First-principles data

B1WC gives selenium dioxide (space group Pmc21, no. 26) a theoretical bandgap energy of 5.1 eV.
r2SCAN meta-GGA predicts that TiNb3Ga4 (space group Pmm2, no. 25) (biaxial ε∥ = +2%, (001) plane) has a theoretical bandgap energy of 0.0 eV.
DFT-LDA predicts that Li4Sr3SnPbN6 (space group Cm) has a theoretical bandgap energy of 0.9 eV.
HSE06 hybrid DFT gives Ag2Se (space group Fm-3m) a theoretical bandgap energy of 0.0 eV. In experiments on Ag2Se (P212121), the band gap is 0.2 eV (polycrystal).
HSE06 hybrid DFT gives Ra28In24OSe19 (space group Cm, no. 8) a theoretical bandgap energy of 0.0 eV.
r2SCAN+rVV10 predicts that Cs2Mn3Se4 (space group Ibam, no. 72) has a theoretical bandgap energy of 2.3 eV.
HISS+SOC gives lanthanum disilicide (space group P63mc, no. 186) a theoretical bandgap energy of 0.0 eV. Measurements on LaSi2 (tetragonal, I41/amd) find a band gap of 0 eV (a metal, no gap).
HSE12s gives Pd4CuAuSn4 (space group C2/m, no. 12) a theoretical bandgap energy of 0.0 eV.
r2SCAN meta-GGA predicts that LiP4N7 (space group C2/c, no. 15) has a theoretical bandgap energy of 4.3 eV.
HSE06 hybrid DFT gives Ba2FeO4 (space group P21/c) a theoretical bandgap energy of 2.5 eV.
DD-r2SCANH gives yttrium sulfide (space group P21/m, no. 11) (at the lattice parameters of Bi2S3) a theoretical bandgap energy of 3.4 eV. Experiment gives unstrained Y2S3 (monoclinic, P21/m) a band gap of 2.58 eV.
HSE06 hybrid DFT predicts that LiCa2IrO6 (space group P21/c, no. 14) has a theoretical bandgap energy of 0.8 eV.
DFT (PBEsol) predicts that BaLaAlO4 (space group I4mm, no. 107) has a theoretical bandgap energy of 2.7 eV.
HSE06 hybrid DFT predicts that ThPaO4 (space group Fd-3m, no. 227) has a theoretical bandgap energy of 2.0 eV.
LAK gives Tl2H2I3Br (space group Fmm2, no. 42) (biaxial ε∥ = -1%, (001) plane) a theoretical bandgap energy of 2.6 eV.
HSE06 hybrid DFT gives SrTaH7 (space group P21/m, no. 11) (at p = 6 GPa) a theoretical bandgap energy of 2.2 eV.